DFT results

| compound | symmetry | case | functional | result | expt. |
|---|---|---|---|---|---|
| NaMgSbI6 | P312 | - | r²SCAN | Hill-averaged shear modulus G_H 7.28 GPa; aggregate Young's modulus Y (VRH) 18.91 GPa; C11 31.69 GPa; C12 13.51 GPa; C13 8.79 GPa | - |
| ordered RuSi0.5Ge0.5 | Fm-3m | 1 + 1 superlattice | PET-MAD-S 1.6 (machine-learned potential) | Hill-averaged shear modulus G_H 120.6 GPa; aggregate Young's modulus Y (VRH) 305.1 GPa; Voigt-Reuss-Hill Poisson ratio ν_VRH 0.265; isotropic aggregate V_P 6.244 km s⁻¹; transverse elastic wave velocity in the polycrystal 3.529 km s⁻¹; Debye temperature from elastic constants 497.2 K | - |
| Fe2WCSn | P4/mmm | - | PET-OMat-S (machine-learned potential) | Hill-averaged shear modulus G_H 80.43 GPa; aggregate Young's modulus Y (VRH) 207.1 GPa; C11 277.1 GPa; C12 101.3 GPa; C13 72.83 GPa; C33 430.5 GPa | - |
| ordered Cs0.5Rb0.25K0.25H | Cmmm | - | HSE06 | Hill-averaged shear modulus G_H 7.97 GPa; aggregate Young's modulus Y (VRH) 19.26 GPa; highest Γ-point phonon frequency of the simulation cell 778.0 1/cm; ΔH_mix relative to Rb3KH4 (Cmmm) and Cs3KH4 (Cmmm) 11.82 meV atom⁻¹; Voigt-Reuss-Hill Poisson ratio ν_VRH 0.208; isotropic aggregate V_P 2.786 km s⁻¹ | - |
| AgF2H | R-3m | - | PBEsol | Hill-averaged shear modulus G_H 2.96 GPa; aggregate Young's modulus Y (VRH) 8.70 GPa; C11 46.68 GPa; C12 41.50 GPa; C13 49.54 GPa | - |
| BiOF | R-3m | - | SevenNet-0 (machine-learned potential) | Hill-averaged shear modulus G_H 26.00 GPa; aggregate Young's modulus Y (VRH) 67.37 GPa; C11 121.2 GPa; C12 48.08 GPa; C13 32.32 GPa; C33 61.22 GPa | - |
| Pt6Pd5Ga | Immm | - | PET-OMat-S (machine-learned potential) | Hill-averaged shear modulus G_H 41.03 GPa; aggregate Young's modulus Y (VRH) 115.2 GPa; Voigt-Reuss-Hill Poisson ratio ν_VRH 0.404; isotropic aggregate V_P 3.990 km s⁻¹; transverse elastic wave velocity in the polycrystal 1.602 km s⁻¹; Debye temperature from elastic constants 217.4 K | - |
| SnPb2Se3 | P-3m1 | - | PBEsol | Hill-averaged shear modulus G_H 30.90 GPa; aggregate Young's modulus Y (VRH) 77.86 GPa; C11 93.23 GPa; C12 26.52 GPa; C13 42.04 GPa; C33 78.30 GPa | - |
| SrAgNiZn | R3m | - | MACE-MPA-0 (machine-learned potential) | Hill-averaged shear modulus G_H 15.25 GPa; aggregate Young's modulus Y (VRH) 41.06 GPa; C11 100.0 GPa; C12 60.94 GPa; C13 13.01 GPa; C33 60.34 GPa | - |
| HfCo2P2 | P-3m1 | - | PET-OMat-S (machine-learned potential) | Hill-averaged shear modulus G_H 75.88 GPa; aggregate Young's modulus Y (VRH) 199.2 GPa; C11 260.8 GPa; C12 129.1 GPa; C13 135.8 GPa; C33 271.6 GPa | - |
| Ga2HfO5 | Cmcm | - | SevenNet-l3i5 (machine-learned potential) | Hill-averaged shear modulus G_H 57.87 GPa; aggregate Young's modulus Y (VRH) 153.3 GPa; Voigt-Reuss-Hill Poisson ratio ν_VRH 0.324; isotropic aggregate V_P 5.775 km s⁻¹; transverse elastic wave velocity in the polycrystal 2.946 km s⁻¹; Debye temperature from elastic constants 424.7 K | - |
| WNi2 | Immm | - | PET-OMat-S (machine-learned potential) | Hill-averaged shear modulus G_H 102.6 GPa; aggregate Young's modulus Y (VRH) 269.8 GPa; Voigt-Reuss-Hill Poisson ratio ν_VRH 0.314; isotropic aggregate V_P 5.308 km s⁻¹; transverse elastic wave velocity in the polycrystal 2.762 km s⁻¹; Debye temperature from elastic constants 397.6 K | - |
| Li2YAlSe2S2 | C2 | - | MACE-MPA-0 (machine-learned potential) | Hill-averaged shear modulus G_H 12.06 GPa; aggregate Young's modulus Y (VRH) 32.21 GPa; Voigt-Reuss-Hill Poisson ratio ν_VRH 0.335; isotropic aggregate V_P 4.038 km s⁻¹; transverse elastic wave velocity in the polycrystal 2.010 km s⁻¹; Debye temperature from elastic constants 231.3 K | - |
| ordered RbAgCd0.5Hg0.5Se2 | C222 | - | PET-MAD-S 1.6 (machine-learned potential) | Hill-averaged shear modulus G_H 10.35 GPa; aggregate Young's modulus Y (VRH) 27.35 GPa; highest Γ-point phonon frequency of the simulation cell 162.7 1/cm; ΔH_mix relative to RbAgHgSe2 (I-4m2) and RbAgCdSe2 (I-4m2) 0.927 meV atom⁻¹; Voigt-Reuss-Hill Poisson ratio ν_VRH 0.321; isotropic aggregate V_P 2.540 km s⁻¹ | - |
| ordered GeS0.25Te0.75 | R3m | - | r²SCAN | Hill-averaged shear modulus G_H 22.59 GPa; aggregate Young's modulus Y (VRH) 55.87 GPa; C11 86.04 GPa; C12 22.63 GPa; C13 25.52 GPa | - |
| TaIrRhAl | I-4m2 | - | PET-OMAD-S (machine-learned potential) | Hill-averaged shear modulus G_H 94.20 GPa; aggregate Young's modulus Y (VRH) 250.4 GPa; C11 314.0 GPa; C12 222.2 GPa; C13 188.2 GPa; C33 372.9 GPa | - |
| ordered Ba0.5Sr0.5TiO3 | R3m | - | PBEsol | Hill-averaged shear modulus G_H 63.85 GPa; aggregate Young's modulus Y (VRH) 166.0 GPa; C11 285.5 GPa; C12 92.19 GPa; C13 58.29 GPa | - |
| ordered CaS0.8Se0.2 | C2/m | - | PET-OMat-S (machine-learned potential) | Hill-averaged shear modulus G_H 36.86 GPa; aggregate Young's modulus Y (VRH) 89.54 GPa; Voigt-Reuss-Hill Poisson ratio ν_VRH 0.215; isotropic aggregate V_P 5.997 km s⁻¹; transverse elastic wave velocity in the polycrystal 3.615 km s⁻¹; Debye temperature from elastic constants 412.6 K | - |
| LaGa3Al | I4mm | - | MACE-MPA-0 (machine-learned potential) | Hill-averaged shear modulus G_H 22.01 GPa; aggregate Young's modulus Y (VRH) 59.06 GPa; C11 74.57 GPa; C12 51.08 GPa; C13 56.76 GPa; C33 82.80 GPa | - |
| indium antimonide (InSb) | - | - | PBEsol | Hill-averaged shear modulus G_H 21.24 GPa; aggregate Young's modulus Y (VRH) 54.89 GPa; C11 62.85 GPa; C12 34.56 GPa; C44 27.90 GPa; Voigt-Reuss-Hill Poisson ratio ν_VRH 0.292 | shear modulus = 22.1 GPa (isotropic average of measured elastic constants), Young's modulus = 61.9 GPa (zincblende, isotropic polycrystal average), C11 = 66.7 GPa (300 K), C12 = 37.35 GPa (zincblende, 298 K), C44 = 30.2 GPa (cubic ZnS structure), Poisson's ratio = 0.298 (isotropic average of measured elastic constants) |
| K2ZnGeSe4 | P4/nbm | - | SevenNet-0 (machine-learned potential) | Hill-averaged shear modulus G_H 8.09 GPa; aggregate Young's modulus Y (VRH) 21.22 GPa; C11 26.63 GPa; C12 14.32 GPa; C13 8.30 GPa; C33 59.51 GPa | - |
| ordered AlP0.625As0.375 | Pm | - | MACE-MPA-0 (machine-learned potential) | Hill-averaged shear modulus G_H 40.99 GPa; aggregate Young's modulus Y (VRH) 107.1 GPa; energy per atom referenced to the Amm2-ordered phase with 38% unlike pairs 0.708 meV atom⁻¹; Voigt-Reuss-Hill Poisson ratio ν_VRH 0.307; theoretical Vickers hardness (H_v, empirical model) 6.189 GPa; isotropic aggregate V_P 7.170 km s⁻¹ | - |
| GdTeCl | P4/nmm | - | SevenNet-l3i5 (machine-learned potential) | Hill-averaged shear modulus G_H 21.38 GPa; aggregate Young's modulus Y (VRH) 57.29 GPa; C11 78.53 GPa; C12 52.35 GPa; C13 42.84 GPa; C33 103.8 GPa | - |
| FePtNi2 | P4/mmm | - | PET-OMat-S (machine-learned potential) | Hill-averaged shear modulus G_H 94.81 GPa; aggregate Young's modulus Y (VRH) 238.3 GPa; C11 249.7 GPa; C12 129.3 GPa; C13 119.4 GPa; C33 233.8 GPa | - |